Simulation summary

defect chalcopyrite HgAl2S4 by r2SCAN -> density 3.98 g/cm³, energy above competing phases -34 meV/atom; vs expt.: density = 4.11 g/cm³ (tetragonal, chalcopyrite type, X-ray density)
B1 Ba1 Nd1 O4 [Pm] by r2SCAN -> energy above competing phases 0 meV/atom
Sc3ReC4 (scandium rhenium carbide) [Immm] by PBE -> density 6.55 g/cm³, cohesive energy 6.88 eV/atom, states at Fermi level 0.18 per eV per atom
Sc2Ir5GaB2 (scandium iridium gallium boride) [P4/mbm] by PBE -> density 13.98 g/cm³, energy above competing phases -127 meV/atom, cohesive energy 6.83 eV/atom, states at Fermi level 0.16 per eV per atom
SrAuSb (strontium gold antimonide) [P63/mmc] by PBEsol -> elastic constant C44 24.01 GPa, Poisson's ratio (Hill average) 0.263, longitudinal speed of sound in a polycrystal 3.422 km/s, transverse speed of sound in a polycrystal 1.940 km/s, elastic Debye temperature 213.2 K
KTh4As5 (potassium thorium arsenide) [R-3m] by r2SCAN -> net magnetic moment 0.00 μB/atom
distorted perovskite strontium hafnium sulfide by r2SCAN -> formation energy -2.10 eV/atom
intermetallic LiPtZn2 [Fm-3m] by r2SCAN -> net magnetic moment 0.00 μB/atom
NiAs-type nickel monotelluride by r2SCAN -> Drude plasma energy (in the basal plane) 5.340 eV, resistivity times mean free path, ρλ (mean over directions) 8.267 10⁻¹⁶ Ω m², resistivity times mean free path, ρλ (in the basal plane) 10.01 10⁻¹⁶ Ω m², resistivity times mean free path, ρλ (along c) 6.130 10⁻¹⁶ Ω m²
SrCuSb [F-43m] by PBE -> shear modulus (Hill average) 11.57 GPa, Young's modulus (Hill average) 32.03 GPa, elastic constant C11 97.64 GPa, elastic constant C12 20.08 GPa, elastic constant C44 3.52 GPa, Poisson's ratio (Hill average) 0.384; vs expt.: SrCuSb (P63/mmc): shear modulus = 35 GPa (polycrystal, 99% dense, 295 K, sing-around ultrasonics), Young's modulus = 85 GPa (polycrystal, 99% dense, 295 K, sing-around ultrasonics)
As2 Eu4 O1 [I4/mmm] by r2SCAN -> volume 25.6 Å³/atom; vs expt.: volume = 26.57 Å³/atom (diffraction)
MgZnO2 (magnesium zinc oxide) [P-4m2], ε_biax = +2% in the (100) plane, all other strains zero by PBEsol -> mean electron effective mass 0.25 m_e
Fe4CoIr3 [P4/mmm] by r2SCAN -> largest atomic moment 3.32 μB, magnetisation 0.00 T, size of the spin polarisation at Fermi level 0.0 %, lead of parallel spins over the best other order -30 meV per magnetic atom
Rb2LiAlF6 (rubidium lithium aluminum fluoride) [Fm-3m] by r2SCAN -> electronic permittivity by r2SCAN 2.11
Ti4NiBi2 [I4/mcm] by PBE -> volume 19.6 Å³/atom
CsTl3I4 (cesium thallium iodide) [R-3m] by r2SCAN -> formation energy -1.00 eV/atom
BeAlB [F-43m] by r2SCAN -> net magnetic moment 0.00 μB/atom
Al(SeO3)Br·6H2O [R3] by HSE06 -> theoretical least direct gap 6.77 eV
stishovite (silicon(IV) oxide) [P42/mnm], ε_[110] = -1%, uniaxial by PET-MAD-S 1.6 (machine-learned potential) -> mean lattice thermal conductivity at 300 K 81.70 W/(m K), lattice thermal conductivity across the c axis at 300 K 66.98 W/(m K), lattice thermal conductivity along the c axis at 300 K 111.1 W/(m K), mean lattice thermal conductivity at 300 K with a single isotope of each element 83.49 W/(m K); vs expt.: unstrained SiO2 (P42/mnm): thermal conductivity = 80 W/(m K) (single crystal, 295 K, time-domain thermoreflectance)
intermetallic ZrTc2 [Fd-3m], wavelength: 633, thickness: 10 by PBEsol -> chroma C* 4, share of sunlight that a flat surface absorbs 31 %, transmittance of daylight through a film 10 nm thick 8 %, width of the hyperbolic range of photon energy 0.00 eV, contrast of the reflectance between polarisations at 633 nm 0 points, mean absorption of a small sphere in water from 400 to 700 nm 8.4 μm² per μm³
LaAgSb2 (lanthanum silver antimonide) [I4/mmm] by r2SCAN+rVV10 -> energy above competing phases 9 meV/atom, states at Fermi level 0.21 per eV per atom
Li4IBr3 [Pm-3m] by vdW-DF -> theoretical band gap 5.25 eV
In3AlO6 (indium aluminum oxide) [R3] by r2SCAN -> mean electron effective mass 0.25 m_e
Ga2AlAs3 [Imm2] by PBEsol -> density 4.750 g/cm³, mean distance to the nearest neighbour 2.453 Å, lattice constant a 4.014 Å, lattice constant b 12.03 Å, lattice constant c 5.664 Å, mean distance from the As site to its 4 nearest neighbours 2.455 Å